Computed values

| Formula | Space group | Case | Functional | Calculated band gap [eV] | observed |
|---|---|---|---|---|---|
| CdFe2O4 | #141 | - | PBEsol+U | 1.5 | CdFe2O4 (Fd-3m): band gap = 2.3 eV (n-type electrode) |
| ordered Ge0.75Si0.25 | #156 | -3% biaxial strain in the (0001) plane | PBE+D3(BJ) | 0.0 | - |
| Ba2SnBr6 | #164 | - | r2SCAN+rVV10 | 2.0 | - |
| ordered Sc0.5Ga0.5N | #156 | at 10 GPa | RPBE | 2.4 | - |
| TiFeCo2Al2 | #139 | - | r2SCAN | 0.0 | - |
| NaLaGe | #62 | - | HSE06 | 0.0 | - |
| zinc-blende ZnS | - | -1% uniaxial strain along [110] | HSE06@PBE | 3.4 | unstrained ZnS (sphalerite, F-43m): band gap = 3.6 eV |
| LaAlGe | #109 | - | PBE+D3(BJ) | 0.0 | band gap = 0 eV (body-centred tetragonal, LaPtSi type, metallic, no gap) |
| ordered Cd0.2Zn0.8Cl2 | #12 | - | G0W0 with spin-orbit coupling | 6.1 | - |
| PbMo6S8 | #148 | - | PBE | 0.0 | - |
| alpha-Hg3S2Cl2 | - | - | DD-r2SCANH with spin-orbit coupling | 3.7 | band gap = 2.56 eV (indirect) |
| KMgH2F | #123 | - | HSE06 | 4.3 | - |
| KBS2O8 | #1 | - | r2SCAN | 7.1 | - |
| Na2WO4 | #122 | - | HSE06 | 6.1 | - |
| ordered Ge0.5Si0.5C | #115 | +1% biaxial strain in the (100) plane | HSE06@PBE | 2.3 | - |
| NaI | Fm-3m | - | HSE06@PBE | 4.6 | band gap = 5.9 eV (rock salt, mostly low-temperature values) |